In0.25Ga0.75As0.9375P0.0625–ZnS0.4375Se0.1875Te0.375 heterointerface on a (110) GaAs substrate by HSE06 with spin–orbit coupling (remark: this method failed a lab check: barrier for electrons) => electron barrier from the first layer into the second 0.461 eV
Ag3(PF6)F2 (C222) by HSE06 => computed least direct gap 3.24 eV, computed band gap with spin-orbit coupling 3.19 eV
TlCu2TaS4 (Ama2) by r²SCAN+rVV10 => magnetic moment 0.00 μB per atom
fcc Al(110)/cubic AlP(110) junction by r²SCAN+rVV10 => shortest distance across 2.34 Å, interface dipole -0.43 eV
RhSn2 (Fm-3m) by SevenNet-0 (machine-learned potential) (remark: without LO-TO splitting) => highest zone-center phonon 116 cm⁻¹
CuSbOTe (Pbcm) by r²SCAN => states at the Fermi level 0.040 per eV per atom
HfZrGe4 (Amm2) by r²SCAN => quadrupole coupling size (Zr) 7.56 MHz, highest NQR line (Zr) 2.12 MHz
LaHCl2 (R3m), sheet, 3 layers by r²SCAN+D3(BJ) (remark: doubtful) => surface ionization energy 7.91 eV
YTiHfIr2 (I-4m2), on the lattice of YTiNbIr2 by r²SCAN => mean distance to the nearest neighbour 2.685 Å, mean distance from the Hf site to its 4 nearest neighbours 2.577 Å
AuNO2F6 (P2/m) by HSE06+D3(BJ) => lowest optical phonon at the zone centre (negative if imaginary) 29.60 cm⁻¹
FeCmTeO6 (P-31c) by r²SCAN+U => effective density of valence states at 300 K 2.1e+20 per cm³, distance to the next valence band of its spin 0.02 eV, distance to the valence top of the other spin 0.19 eV
MgHfPt2Sb2 (I-42d), electrons by HSE06 with spin–orbit coupling => Seebeck coefficient at 300 K (doping 1e+18 per cm³) -158 μV/K, Seebeck coefficient at 300 K (doping 1e+19 per cm³) -73 μV/K, Seebeck coefficient at 300 K (doping 1e+20 per cm³) -42 μV/K
B1 yttrium monosulphide by r²SCANh => bulk modulus 102 GPa; vs lab value: bulk modulus 93 GPa (powder, high-pressure energy-dispersive XRD)
La3CSb (P63/mmc) by r²SCAN+rVV10 => electrons per atom (filled shells, La 5d) 2.1, electrons per atom (filled shells, La 4f) 0.2, band centre from the Fermi level (filled shells, La 4f) -1.75 eV, electrons per atom (filled shells, C 2p) 3.0, band centre from the Fermi level (filled shells, C 2p) -2.17 eV, electrons per atom (filled shells, Sb 5s) 1.5
CsHg (P-1) by HISS+SOC => computed band gap 0.00 eV
ScRhPtIn (I-4m2) by r²SCAN => electrons per atom (filled shells, Sc 3d) 1.8, band centre from the Fermi level (filled shells, Sc 3d) -2.85 eV, electrons per atom (filled shells, Rh 4d) 8.5, band centre from the Fermi level (filled shells, Rh 4d) -2.49 eV, electrons per atom (filled shells, Pt 5d) 9.0, band centre from the Fermi level (filled shells, Pt 5d) -3.84 eV